crystal, symmetry, case, measured, theory, remark, result
Be3CdTe4, P-43m, on the lattice of Be3ZnTe4, -, PET-OMAD-S (machine-learned potential), -, lowest optical-branch frequency at the BZ center (negative for an imaginary mode) 55.96 1/cm
TiOs2Ge, Fm-3m, -, -, LDA, -, lowest optical-branch frequency at the BZ center (negative for an imaginary mode) 188.2 1/cm
CaBi2HfO6, R3, under biaxial strain of -3.6% in the (0001) plane, -, r²SCAN, -, lowest optical-branch frequency at the BZ center (negative for an imaginary mode) 73.33 1/cm
MgCoGa, I4mm, -, -, SevenNet-0 (machine-learned potential), doubtful: it relaxed to a cell whose proportions differ from the given one's by over 8%, lowest optical-branch frequency at the BZ center (negative for an imaginary mode) 165.4 1/cm
Cd2Sn2As2BiSb, C2, at 1 GPa, -, PBEsol, -, lowest optical-branch frequency at the BZ center (negative for an imaginary mode) 26.58 1/cm
Mn3Si, P63/mmc, -, -, PBEsol, not the ground state, lowest optical-branch frequency at the BZ center (negative for an imaginary mode) 144.1 1/cm
Sc3RuAg2, P4/mmm, +2% uniaxial deformation along [001], -, HSE06, -, lowest optical-branch frequency at the BZ center (negative for an imaginary mode) 75.85 1/cm
ScZrRuFe, F-43m, under biaxial strain of -0.75% in the (001) plane, -, HSE06, -, lowest optical-branch frequency at the BZ center (negative for an imaginary mode) 202.8 1/cm
In3Al2P2As3, Imm2, +4.5% shear strain between [100] and [001], -, HSE06, -, lowest optical-branch frequency at the BZ center (negative for an imaginary mode) 49.73 1/cm
Mg3RuAu2, P4/mmm, -, -, PBEsol, -, lowest optical-branch frequency at the BZ center (negative for an imaginary mode) 72.77 1/cm
6H-SiC, P63mc, +2.4% biaxial strain in the (0001) plane, "unstrained SiC (6H, P63mc): thermal conductivity 4.9 W/(cm K) (298 K), thermal conductivity 490 W/(m K) (single crystal, in the basal plane, 300 K, high purity), thermal conductivity 273 W/(m K) (single crystal, along c, 300 K, semi-insulating)", PBEsol, -, lowest optical-branch frequency at the BZ center (negative for an imaginary mode) 139.6 1/cm; lattice thermal conductivity (κ_xx + κ_yy + κ_zz)/3 at 300 K 244.1 W m-1 K-1; κ_L perpendicular to c at 300 K 276.0 W m-1 K-1; κ_ph ∥ c at 300 K 180.4 W m-1 K-1; average κ_L at 300 K (isotopically pure) 269.1 W m-1 K-1
Y2N, R-3m, on the lattice of In2N, -, PBEsol, -, lowest optical-branch frequency at the BZ center (negative for an imaginary mode) 42.90 1/cm
Ti6P, P-31m, -, -, PET-OMAD-S (machine-learned potential), -, lowest optical-branch frequency at the BZ center (negative for an imaginary mode) 56.96 1/cm
TiPd4, I4/m, -, -, r²SCAN, -, lowest optical-branch frequency at the BZ center (negative for an imaginary mode) 115.7 1/cm
BeZn2Se3, P3m1, at 1 GPa, "BeZn2Se3 (alloy, F-43m) at ambient pressure: refractive index 2.4187 (ellipsometry in the visible)", PBEsol, -, lowest optical-branch frequency at the BZ center (negative for an imaginary mode) 46.43 1/cm; direction-averaged optical dielectric constant 6.873; mean long-wavelength refractive index 2.622; birefringence Δn (n_e − n_o) 0.020
SrCaPt2Ga, Imm2, -, -, PET-MAD-S 1.6 (machine-learned potential), -, lowest optical-branch frequency at the BZ center (negative for an imaginary mode) 85.52 1/cm